Simulation summary

In$_{0.75}$Ga$_{0.25}$As/GaAs$_{0.4375}$Sb$_{0.5625}$ grown on AlAs$_{0.25}$Sb$_{0.75}$(001) / HSE06 + spin-orbit coupling / CBO (GaAs$_{0.4375}$Sb$_{0.5625}$ relative to In$_{0.75}$Ga$_{0.25}$As) 0.498 eV / VBO (In$_{0.75}$Ga$_{0.25}$As relative to GaAs$_{0.4375}$Sb$_{0.5625}$) -0.417 eV / calculated band gap E$_g$ of In$_{0.75}$Ga$_{0.25}$As 0.319 eV / calculated band gap E$_g$ of GaAs$_{0.4375}$Sb$_{0.5625}$ 0.400 eV
Bi$_6$O$_{12}$Ru (10$\bar{1}$) surface in P$\bar{1}$, No. 2, top layer Bi, then O and BiO / r2SCAN meta-GGA / average surface stress (f$_{xx}$ + f$_{yy}$)/2 (positive in tension) 0.0 N/m
InLa$_3$S$_6$ in P2$_1$2$_1$2, No. 18 / r2SCAN meta-GGA / lanthanum 5d occupation number per atom 1.7 / lanthanum 4f occupation number per atom 0.2 / barycentre of the filled part of the La 4f band referenced to the valence band edge E$_v$ -1.51 eV / indium 5s occupation number per atom 0.9 / barycentre of the filled part of the In 5s band referenced to the valence band edge E$_v$ -5.99 eV / indium 5p occupation number per atom 1.5
BaZn2Al2 in I4/mmm / r2SCAN meta-GGA / principal EFG component V$_{zz}$ at the Ba site 2.73 ×10²¹ V/m² / quadrupole asymmetry parameter for barium 0.00 / absolute value of eQV_zz/h at the barium nucleus 15.6 MHz / highest NQR transition frequency for Ba 7.78 MHz / principal EFG component V$_{zz}$ at the Zn site 0.30 ×10²¹ V/m² / quadrupole asymmetry parameter for zinc 0.00
BeTi in Pm$\bar{3}$m, No. 221 / GGA-PBEsol / atomic volume 12.3 Å³/atom
YCu4Ag in F-43m / MS2 / density of states within about 0.2 eV of the Fermi energy 0.582 states/eV per atom
La$_2$Pd$_4$Pt$_2$Si in I4/mmm, No. 139 / r2SCAN meta-GGA / Bader partial charge averaged over La sites 1.66 e / Bader partial charge averaged over Pd sites -0.55 e / Bader partial charge averaged over Pt sites -1.11 e / Bader partial charge averaged over Si sites 1.13 e
HfNZr in P3m1, No. 156 / r2SCAN meta-GGA / Fermi-level DOS projected onto Hf 5d orbitals (per eV per Hf atom) 0.93 / Fermi-level DOS projected onto Zr 4d orbitals (per eV per Zr atom) 1.08 / Fermi-level DOS projected onto N 2p orbitals (per eV per N atom) 0.15
Cu$_2$SiSr$_2$ in C2/c, No. 15 / r2SCAN meta-GGA / principal EFG component V$_{zz}$ at the Sr site 3.91 ×10²¹ V/m² / quadrupole asymmetry parameter for strontium 0.77 / absolute value of eQV_zz/h at the strontium nucleus 28.8 MHz / highest NQR transition frequency for Sr 4.57 MHz / principal EFG component V$_{zz}$ at the Cu site 8.38 ×10²¹ V/m² / quadrupole asymmetry parameter for copper 0.15
ScAl2N3 in I-4m2 / BEEF-vdW / lowest q = 0 optical phonon frequency ν$_{opt}$ (minus sign if imaginary) 213.9 1/cm
SrAgHg2F8 in I-4m2 / r2SCAN meta-GGA / calculated lowest direct bandgap 0.11 eV / calculated E$_g$^SOC 0.00 eV
NSc$_4$ in C2/c, No. 15 / r2SCAN meta-GGA / scandium 3d occupation number per atom 1.7 / E$_F$-referenced center of mass of the occupied Sc 3d partial DOS -1.33 eV / nitrogen 2p occupation number per atom 4.3 / E$_F$-referenced center of mass of the occupied N 2p partial DOS -4.50 eV
AgCsCu$_2$I$_4$ in I222, No. 23 / r²SCAN+rVV10 / E above hull 75 meV per atom / cohesive energy E$_c$ 2.80 eV/atom / density 4.86 g/cc / energy of formation including the spin-orbit interaction -0.530 eV/atom
CuF$_6$Zn in P$\bar{3}$1c, No. 163 / r2SCAN meta-GGA / atomic volume 11.1 Å³/atom
Al$_5$IrLaNi in Imm2, No. 44 / r2SCAN meta-GGA / absolute value of eQV_zz/h at the nickel nucleus 6.96 MHz / highest NQR transition frequency for Ni 3.98 MHz
Ga$_2$La$_8$Sn in C2/m, No. 12 / r2SCAN meta-GGA / ε″ (interband, 3 eV) 11 / ε″ (interband, 5 eV) 5.5
lithium orthoantimonate in P2/c, No. 13 / r2SCAN meta-GGA / pressure derivative of the band gap 44.3 meV/GPa / calculated band-gap deformation potential dE_g/d ln V -4.28 eV / calculated direct band gap deformation potential ∂E$_g$,dir/∂ln V -4.79 eV / inverse volume compressibility 96.4 GPa
CdHg$_4$Se$_5$ in I$\bar{4}$, No. 82 / HSE06 hybrid DFT / atomic volume 29.4 Å³/atom
Be3SeS2 in C2/m / SOGGA11 / mean clamped-ion dielectric constant 4.507 / directionally averaged long-wavelength refractive index 2.123
Co$_2$Ge$_7$La$_3$ in Cmmm, No. 65 / r2SCAN meta-GGA / Fermi-level DOS projected onto La 5d orbitals (per eV per La atom) 0.43 / Fermi-level DOS projected onto La 4f orbitals (per eV per La atom) 0.11 / Fermi-level DOS projected onto Co 3d orbitals (per eV per Co atom) 1.13 / Fermi-level DOS projected onto Ge 4s orbitals (per eV per Ge atom) 0.046 / Fermi-level DOS projected onto Ge 4p orbitals (per eV per Ge atom) 0.32
SrCo3O4 in Cmmm / MACE-MPA-0 (machine-learned potential) (remark: without LO-TO splitting) / highest-frequency Γ mode without LO–TO splitting 426 1/cm
Ni$_9$SrZn$_4$ in I4/mcm, No. 140 / r2SCAN meta-GGA / distance between nearest nickel atoms 2.38 angstrom / Ni–Zn nearest-neighbor distance 2.43 angstrom / Sr–Zn nearest-neighbor distance 3.28 angstrom
zinc-blende SiGe in F-43m, As on Si's site next to Sb on Si's site, an ordered alloy / HSE06 hybrid DFT / (+2/+1) double donor level above the valence band 0.91 eV / (+2/+1) double donor level below the conduction band 0.18 eV
CuN$_4$Na$_2$O$_{12}$ in P2$_1$/c, No. 14 / r²SCAN shifted to the HSE06 gap / refractive index along the a axis at 589 nm 1.57 / refractive index along the c axis at 589 nm 1.63 / refractive index along the b axis at 589 nm 1.64
rhombohedral KNbO3 in R3m, +0.75% shear strain between [11-20] and [1-100] / GGA-PBEsol / calculated bandgap 2.14 eV
Rb2Na4Be2O5 in P42/mnm / r²SCAN + spin-orbit coupling / valence-band spin-splitting energy 0.00 meV / spin-splitting parameter α of the valence band 0.00 eV Å / conduction-band spin splitting Δ$_c$ 0.00 meV / conduction band spin splitting parameter α$_c$ 0.00 eV Å
Sc2Hf3ZrN6 in C2/m / r2SCAN meta-GGA / CIELAB lightness 95 / a* value -14 / CIE 1976 b* coordinate 43 / C*$_{ab}$ 45
L12 TaRh3 in Pm-3m / r2SCAN meta-GGA / average Bader volume of Ta 12.1 Å3 / average Bader volume of Rh 15.2 Å3
CaMoO4 in P21/c / HSE06 hybrid DFT / calculated bandgap 6.20 eV; vs lab value: CaMoO4 (tetragonal scheelite, I41/a): band gap 3.79 eV (powder, UV-vis diffuse reflectance)
KCP in Cc / DFT-LDA (remark: doubtful) / hole effective mass (harmonic mean over directions) 6.497 mₑ
InN$_4$TaZn$_2$ in Pmn2$_1$, No. 31 / r2SCAN meta-GGA / calculated bandgap 2.14 eV
LaP$_2$Pd$_2$ in I4/mmm, No. 139 / r2SCAN meta-GGA (remark: metallic, and in good metals electrons carry most of the heat) / bulk/shear modulus ratio 2.30 / longitudinal speed of sound 5.17 km s⁻¹ / transverse acoustic velocity 2.71 km s⁻¹ / average sound velocity 3.04 km s⁻¹ / Debye temperature θ$_D$ 347 K / glass limit of κ$_{lat}$ 0.87 W/m-K